Calculated properties

Task: estimate the PET-OMAD-S (machine-learned potential) result for Pb4SeS3 (Pm-3m).
Answer: α$_{V}$/3 (300 K) 26.12 10⁻⁶/K, Grüneisen parameter at room temperature 2.712, Cp (300 K) 207.20 J/(mol K) and entropy at 298.15 K 385.44 J/(mol K)

Q: What does PET-OMAD-S (machine-learned potential) give for B1 barium oxide (BaO)?
A: The α$_{V}$/3 (300 K) is 17.89 10⁻⁶/K, the Grüneisen parameter at room temperature is 2.071, the Cp (300 K) is 48.74 J/(mol K) and the entropy at 298.15 K is 75.12 J/(mol K).
Experimentally, it has a linear thermal expansion coefficient of 12.8 10⁻⁶/K, a Grüneisen parameter of 1.598 (rock salt, 296 K), a heat capacity of 47.3 J/(mol K) (298.15 K) and a standard entropy of 70.2 J/(mol K) (298 K).

Task: estimate the PBEsol result for rock-salt magnesium selenide (MgSe).
Answer: α$_{V}$/3 (300 K) 16.75 10⁻⁶/K, Grüneisen parameter at room temperature 1.706, Cp (300 K) 48.24 J/(mol K) and entropy at 298.15 K 65.96 J/(mol K)
As measured, it has a heat capacity of 47.98 J/(mol K) (rock salt, 298 K) and a standard entropy of 62.76 J/(mol K) (rock salt, 298 K).

Q: What does PBE give for rock-salt RbCl (Fm-3m)?
A: The α$_{V}$/3 (300 K) is 42.01 10⁻⁶/K, the Grüneisen parameter at room temperature is 1.654, the Cp (300 K) is 52.18 J/(mol K) and the entropy at 298.15 K is 98.44 J/(mol K).
In experiments on it, the linear thermal expansion coefficient is 36 10⁻⁶/K (300 K), the Grüneisen parameter is 1.606 (rock salt, 295 K), the heat capacity is 52.38 J/(mol K) (298 K) and the standard entropy is 95.9 J/(mol K) (B1, 298.15 K).

Q: What does PET-OMAD-S (machine-learned potential) give for wurtzite aluminum phosphide (AlP) (P6$_{3}$mc, hexagonal)?
A: The α$_{V}$/3 (300 K) is 2.689 10⁻⁶/K, the Grüneisen parameter at room temperature is 0.395, the Cp (300 K) is 41.52 J/(mol K) and the entropy at 298.15 K is 43.74 J/(mol K).
As measured, AlP (F-43m) has a heat capacity of 42.04 J/(mol K) (298.15 K) and a standard entropy of 11.3 cal/(mol K) (298 K). As measured, AlP (zinc blende, F-43m) has a linear thermal expansion coefficient of 4.5 10⁻⁶/K.

Q: What does PBE give for rock-salt sodium fluoride (NaF) (Fm$\bar{3}$m, cubic)?
A: The α$_{V}$/3 (300 K) is 34.82 10⁻⁶/K, the Grüneisen parameter at room temperature is 1.634, the Cp (300 K) is 47.92 J/(mol K) and the entropy at 298.15 K is 53.38 J/(mol K).
As measured, it has a linear thermal expansion coefficient of 36 10⁻⁶/K (293 K), a Grüneisen parameter of 1.499 (rock salt, 295 K, from expansion, bulk modulus, heat capacity), a heat capacity of 45.6 J/(mol K) (291 K) and a standard entropy of 51.2 J/(mol K) (cubic, 298 K).

Q: What does PET-OMAD-S (machine-learned potential) give for orthorhombic Al$_{3}$P$_{2}$N (Cmc2$_{1}$, orthorhombic)?
A: The α$_{V}$/3 (300 K) is 3.384 10⁻⁶/K, the Grüneisen parameter at room temperature is 0.570, the Cp (300 K) is 115.98 J/(mol K) and the entropy at 298.15 K is 109.56 J/(mol K).

Q: What does PET-OMAD-S (machine-learned potential) give for rock-salt hafnium nitride (HfN)?
A: The α$_{V}$/3 (300 K) is 5.426 10⁻⁶/K, the Grüneisen parameter at room temperature is 1.503, the Cp (300 K) is 39.40 J/(mol K) and the entropy at 298.15 K is 44.52 J/(mol K).
As measured, HfN (Fm-3m) has a linear thermal expansion coefficient of 6.9 10⁻⁶/K (fcc), a heat capacity of 40.4 J/(mol K) and a standard entropy of 45 J/(mol K) (298 K).

Task: estimate the PET-OMAD-S (machine-learned potential) result for cubic potassium fluoride (KF) (Fm$\bar{3}$m, cubic) (under 15 GPa).
Answer: α$_{V}$/3 (300 K) 5.515 10⁻⁶/K, Grüneisen parameter at room temperature 0.638, Cp (300 K) 44.60 J/(mol K) and entropy at 298.15 K 52.86 J/(mol K)
Experiment gives KF (Fm-3m) at ambient pressure a Grüneisen parameter of 1.5, a heat capacity of 48.4 J/(mol K) (273 K) and a standard entropy of 66.6 J/(mol K) (298.15 K, evaluated compilation). Experiment gives KF (rocksalt, Fm-3m) at ambient pressure a linear thermal expansion coefficient of 31.2 10⁻⁶/K (293 K).

Q: What does PET-OMAD-S (machine-learned potential) give for cubic potassium (K) (Im$\bar{3}$m, cubic) (under 6 GPa)?
A: The α$_{V}$/3 (300 K) is 25.28 10⁻⁶/K, the Grüneisen parameter at room temperature is 1.474, the Cp (300 K) is 25.30 J/(mol K) and the entropy at 298.15 K is 48.22 J/(mol K).
In experiments on K (Im-3m) at ambient pressure, the linear thermal expansion coefficient is 84 10⁻⁶/K (273 to 373 K, mean linear), the heat capacity is 29.51 J/(mol K) (298.15 K) and the standard entropy is 15.2 cal/(mol K) (298 K, heat capacity integration). In experiments on K (bcc, Im-3m) at ambient pressure, the Grüneisen parameter is 1.34.

Task: estimate the PBEsol result for rock-salt strontium oxide (SrO) (Fm$\bar{3}$m, cubic).
Answer: α$_{V}$/3 (300 K) 12.81 10⁻⁶/K, Grüneisen parameter at room temperature 1.639, Cp (300 K) 45.76 J/(mol K) and entropy at 298.15 K 54.84 J/(mol K)
Experimentally, it has a linear thermal expansion coefficient of 13.5 10⁻⁶/K (cubic, 293 to 923 K), a Grüneisen parameter of 1.68 (NaCl structure, thermodynamic), a heat capacity of 45.8 J/(mol K) (300 K) and a standard entropy of 54.4 J/(mol K) (298.15 K, evaluated compilation).

Task: estimate the PET-OMAD-S (machine-learned potential) result for rock-salt sodium bromide (NaBr) (Fm$\bar{3}$m, cubic).
Answer: α$_{V}$/3 (300 K) 40.86 10⁻⁶/K, Grüneisen parameter at room temperature 1.665, Cp (300 K) 51.58 J/(mol K) and entropy at 298.15 K 86.88 J/(mol K)
When it is measured, the linear thermal expansion coefficient is 41.7 10⁻⁶/K (NaCl structure, 283 K, dilatometer), the Grüneisen parameter is 1.56, the heat capacity is 52.3 J/(mol K) (B1, 298 K) and the standard entropy is 86.82 J/(mol K) (B1, 298 K).